Mo₂Ta₃V (P4/mmm); DFT (PBEsol); formation energy: -0.12 eV/atom
F₆In₃Sc (I4/m); r2SCAN meta-GGA; electron density of states mass: 0.76 m_e; effective density of conduction states at 300 K: 1.7e+19 per cm³; distance to the next conduction band: 1.21 eV; hole mass: 2.5 m_e; hole density of states mass: 2.7 m_e; effective density of valence states at 300 K: 1.1e+20 per cm³
Al₃Au₈In₂ (Cmmm); r2SCAN meta-GGA; computed band gap: 0.00 eV
C₅Hf₈N₃ (R3̄m); r2SCAN meta-GGA; states at the Fermi level per eV per atom of its element (Hf 5d): 0.27; states at the Fermi level per eV per atom of its element (C 2p): 0.11; states at the Fermi level per eV per atom of its element (N 2p): 0.11
BBiSe₄Sr (C2/m); r2SCAN+rVV10; hole mass (along b): 0.29 m_e; hole mass (at 3° from [10−1]): 0.54 m_e; hole mass (at 28° from the normal to the ab plane): 3.8 m_e
GaTe (R-3m), holes; r2SCAN+SOC (remark: The undoped crystal's own electrons and holes change the coefficient by 10 μV/K or more up to 10¹⁸ per cm³ at 600 K and up to 10¹⁹ at 900 K, and the second set's often at heavier doping and lower temperature too. Those values, of which some even have their sign reversed, hang on the gap, and on giving electrons and holes the same relaxation time. r2SCAN usually makes a gap too narrow. HSE06 gives these bands a gap of 0.69 eV); Seebeck coefficient at 600 K (doping 1e+18 per cm³): 200 μV/K; Seebeck coefficient at 600 K (doping 1e+19 per cm³): 245 μV/K; Seebeck coefficient at 600 K (doping 1e+20 per cm³): 99 μV/K
Dy₂OS₂ (P2₁/c), calculated at 600 K; r2SCAN meta-GGA; cubic forces at classical thermal displacements percent of harmonic: 22; four phonon percent of heat carrying phonons scattering: 8; tunnelling percent of conductivity: 16
FLa₈P₃Se₄ (R3̄m); r2SCAN+rVV10; unscreened plasma energy of free electrons: 2.84 eV; least unscreened plasma energy over polarisations: 2.76 eV; lowest plasmon: 1.85 eV; width of clear window above plasmon: 0.00 eV; sunlight absorbed by an opaque piece: 53 %; daylight through a 10 nm film: 79 %
rhombohedral lanthanum aluminate (R3̄c); r2SCAN meta-GGA; mean linear thermal expansion (1000 K): 10.2 ppm/K; mean linear thermal expansion (1300 K): 10.3 ppm/K
PaRb₃Se₆Sr₂ (C2/m); r2SCAN+SOC; valence spin splitting: 0.00 meV; valence spin splitting coefficient α: 0.00 eV Å; conduction spin splitting: 0.00 meV; conduction spin splitting coefficient α: 0.00 eV Å
cubic zinc sulfide, +2% [110] uniaxial strain; PET-MAD-S 1.6 (machine-learned potential); energy relative to the unstrained cell: 1.988 meV/atom; uniaxial stress, positive in tension: 1.719 GPa
Mg₃O₆Ru (R3̄); r2SCAN meta-GGA; field gradient Vzz (Mg): -1.41 ×10²¹ V/m²; field gradient's asymmetry (Mg): 0.82; quadrupole coupling size (Mg): 6.78 MHz; highest NQR line (Mg): 1.85 MHz
BMnO₃ (C2/c), V(B)⁰ defect, under boron-rich conditions; r2SCAN+U; change of net moment: -3 μB
Al₂As₂Cs₂O₉ (P1̄); r2SCAN meta-GGA; bulk modulus: 30 GPa
Co₃Hf (R3̄m); r2SCAN with spin-orbit coupling, self-consistent; self-consistent anisotropy constant K in r2SCAN: 1.60 MJ/m³; self-consistent anisotropy energy per magnetic atom in r2SCAN: 0.174 meV
Cu₂CdGeTe₄(110) (I4̄2m) on Hf₂N₂S(011̄1) (P3̄m1); r2SCAN+rVV10; work of separation: 0.64 J/m²; shortest distance across: 1.89 Å; interface dipole: 0.02 eV
rubidium tetrabromozincate (Rb₂ZnBr₄) (Pnma); HSE06 hybrid DFT; computed band gap: 4.94 eV
brookite (titanium dioxide), oxygen 1s core state; HSE06 hybrid DFT; binding energy from the valence band top: 526.35 eV
AuCuPtTi (I4̄m2); r2SCAN meta-GGA; volume: 14.8 Å³/atom
Cu₃YZn (I4mm); r2SCAN meta-GGA; states at the Fermi level: 0.49 per eV per atom
IrMgO₆Ru (P3̄1c); HSE06 hybrid DFT; computed gap of one spin: 1.12 eV
B₂GaInN₄ (Amm2), +1.2% [010] uniaxial strain; DFT-LDA; energy relative to the unstrained cell: 1.251 meV/atom; uniaxial stress, positive in tension: 4.184 GPa
La3PdSi3 (Imm2); r2SCAN meta-GGA; bulk modulus: 73 GPa
Al₂Cu₂NiPtTi₂ (P4̄m2); r2SCAN meta-GGA; permittivity at 633 nm (ε1): 4.2; permittivity at 633 nm (ε2): 18
rubidium germanium chloride (RbGeCl₃) (P2₁/m), mobile holes (h⁺); r2SCAN+SOC; Seebeck coefficient at 900 K (doping 1e+18 per cm³): 789 μV/K; Seebeck coefficient at 900 K (doping 1e+19 per cm³): 590 μV/K; Seebeck coefficient at 900 K (doping 1e+20 per cm³): 392 μV/K; Seebeck coefficient at 900 K (doping 1e+21 per cm³): 192 μV/K
AlF₆FrMn (Imma); HSE06 hybrid DFT; computed band gap: 5.33 eV
N₁₂P₆SZn₄ (I4̄3m); r2SCAN meta-GGA; highest phonon frequency: 1159 cm-1; highest longitudinal phonon frequency at gamma: 1151 cm-1; mean phonon frequency: 550 cm-1; Debye temperature of the mean phonon frequency: 1056 K; widest phonon gap: 36 cm-1; zero point energy: 102.3 meV/atom
Ba₃GaSb₃ (Pnma), (110) surface, Ba termination above Sb, Ba (out of BaSb), Sb (out of BaSb), Ga, Ba, Sb, Ba, Sb, Ba, Sb and Ga; r2SCAN+rVV10; outer atoms move out from slab middle (Ba): -0.33 Å
hafnium germanate (001) (I4₁/a) on a tellurium dioxide (100) (P4₁2₁2) substrate; r2SCAN+rVV10 with HSE06 band edges; valence offset (film less substrate): -1.45 eV; conduction offset (film less substrate): 0.66 eV
Ca₄Sb₃ (I4̄3d); r2SCAN+rVV10; states at the Fermi level: 0.74 per eV per atom
Ba₅O₁₅Ta₄ (C2/m); HSE06 hybrid DFT; volume: 14.7 Å³/atom; vs expt.: Ba5O15Ta4 (P-3m1): volume = 14.29 Å³/atom (298 K, diffraction)
Co₄MgO₈ (C2); r2SCAN+U shifted to the HSE06 gap; refractive index at long wavelengths: 2.51; electronic permittivity: 6.30; refractive index at 589 nm: 2.75; birefringence at long wavelengths: 0.146; birefringence at 589 nm: 0.219; onset of direct absorption at 1 per μm: 2.74 eV